Compound	Space group	System	experimental value	Method	Result
LaY3Sb2Se2	#6	-	-	r2SCAN meta-GGA	crystal density 5.957 g/cm^3; nearest-neighbor distance averaged over all atoms 2.989 Å; a 7.418 Å; unit cell dimension b 4.309 Å; lattice parameter c 7.470 Å; β (conventional cell) 109.6 °
Y7NiS5	Cmcm	-	-	r2SCAN meta-GGA	density of states at the Fermi level 0.47 per eV per atom
Ca2Nb2O7	#36	-	Ca2Nb2O7 (P21): formation enthalpy = -3346 kJ/mol, or -3.153 eV/atom (298.15 K)	r2SCAN meta-GGA	formation energy -3.18 eV per atom
Ba3IrC4	#12	-	-	r2SCAN meta-GGA	optical dielectric constant (real part, 633 nm) 9.7; imaginary part of the dielectric constant at a wavelength of 633 nm 11
C12H12FN5O3	P-1	-	-	HSE06 hybrid DFT	calculated band gap 4.47 eV
TeAsI	#156	-	-	DFT-LDA	mean atomic volume 30.5 Å³ per atom
CaAuZn11	#12	-	-	r2SCAN meta-GGA	rigidity modulus 36.4 GPa; Young's modulus (Y) 95.7 GPa; Poisson coefficient 0.32; crystal density 7.76 g/cm^3; inverse volume compressibility 86.1 GPa; elastic anisotropy index Aᵁ 0.45
Sc3CoP2	#62	-	-	r2SCAN meta-GGA	mean atomic volume 16.7 Å³ per atom
MoSnO4	#198	(001) in-plane biaxial strain of +3%	-	DFT-LDA	calculated band gap 3.01 eV
Ba3Sr3PuO8	R-3m	-	-	HSE06 hybrid DFT	calculated band gap 3.15 eV
gamma′-TiCo3	-	+0.75% strain applied along the [111] axis	-	EAM (force field)	strain-induced change in total energy 0.507 meV atom⁻¹; uniaxial stress (+ tensile, − compressive) 1.701 GPa
Ti5Rh3	#229	-	-	r2SCAN meta-GGA	density of states at the Fermi level 1.18 per eV per atom